Simulation summary

Formula & Space group & Case & Method & Result & measured \\
\hline
CLa₂N₂O₂ & P3̄m1, no. 164 & in the Y₂CN₂O₂ lattice & HSE06 & calculated direct band gap 5.600 eV & - \\
In₂Li₂STe₃ & C2, no. 5 & - & optB88-vdW & calculated direct band gap 1.371 eV & - \\
double perovskite strontium aluminum niobate & - & uniaxial strain ∥ [111]: +3.6%, transverse dimensions constant & PBEsol & calculated direct band gap 2.913 eV & - \\
strontium dialuminate & C2/c, no. 15 & (001) biaxial strain, ε = -1% & r2SCAN & calculated direct band gap 4.580 eV & SrAl4O7 (C2/c): optical gap 5.11 eV (powder, doped with 15% Dy3+, combustion synthesis, UV absorption) \\
high-temperature barium metasilicate & - & (0 0 1) face, 6.2 Å thick & HSE06 & calculated direct band gap 5.308 eV & - \\
Na2MgPbSe4 & I-4 & at 1 GPa & BEEF-vdW & calculated direct band gap 1.011 eV & - \\
cadmium cyanamide & I4̄2d, no. 122 & (100) biaxial strain, ε = +0.75% & HISS & calculated direct band gap 4.813 eV; total energy per atom referenced to zero strain 0.422 meV/atom; mean in-plane stress (negative in compression) 0.554 GPa & - \\
AlCu₂GaS₃Se & P1, no. 1 & - & HISS & calculated direct band gap 3.077 eV; hole conductivity effective mass (directional harmonic mean) 0.582 m0 & - \\
Cd₂LuO₂P₂Y & P2/m, no. 10 & - & WC & calculated direct band gap 0.658 eV & - \\
Ag₂CsKS₄Zr & P2, no. 3 & (010) biaxial strain, ε = +1.2% & DD-RSH-CAM & calculated direct band gap 4.425 eV & - \\
strontium hafnate & R3̄, no. 148 & (0001) in-plane biaxial strain of +2%, no out-of-plane cell relaxation & HSE06 & calculated direct band gap 5.957 eV & SrHfO3 (Pnma): band gap 6.1 eV (film, spectroscopic ellipsometry) \\
MgCdZnTe3 & P1 & - & TASK & calculated direct band gap 2.980 eV & - \\